* high-temperature LaBO$_3$: r2SCAN bulk elastic modulus 111 GPa
* CaRh$_2$GeSi in I4mm: r2SCAN bulk elastic modulus 121 GPa
* Ni10SnP3 in P-3m1: r2SCAN bulk elastic modulus 206 GPa
* Mg2O(SO4) in C2/m: r2SCAN bulk elastic modulus 65 GPa
* NbVO4 in I41md: r²SCAN+U bulk elastic modulus 221 GPa
* SrCa$_8$Ir$_2$ in C2/m: r2SCAN bulk elastic modulus 20 GPa
* ZrOs$_2$Sn in Fm$\bar{3}$m: PET-OMat-S (machine-learned potential) bulk elastic modulus 209 GPa
* BaAu$_2$SiSe$_4$ in I222: r²SCAN+rVV10 bulk elastic modulus 35 GPa
* C$_5$H$_8$Cl$_8$Nb$_2$O$_5$ in P2$_1$/c: PET-OMat-S+D3(BJ) (machine-learned potential) bulk elastic modulus 9 GPa
* Ga$_2$Al$_2$B$_2$Sb$_3$P$_3$ in C2: MACE-MPA-0 (machine-learned potential) bulk elastic modulus 79 GPa
* CrN in Cmcm: r2SCAN bulk elastic modulus 265 GPa [experimental value: CrN (Pnma): bulk modulus 262 GPa (powder, 295 K, synchrotron XRD in a diamond-anvil cell)]
* La2Ga3Ge in Pmm2: r2SCAN bulk elastic modulus 75 GPa
* SrPd$_4$Ag in F$\bar{4}$3m: r2SCAN bulk elastic modulus 108 GPa
* ordered Mg$_{0.2}$Zn$_{0.8}$S in I$\bar{4}$: r²SCAN+rVV10 bulk elastic modulus 77 GPa
* NaCu3As2 in C2/m: r²SCAN+rVV10 bulk elastic modulus 72 GPa
* Sc$_2$ZnAl$_5$ in Pbam: r2SCAN bulk elastic modulus 93 GPa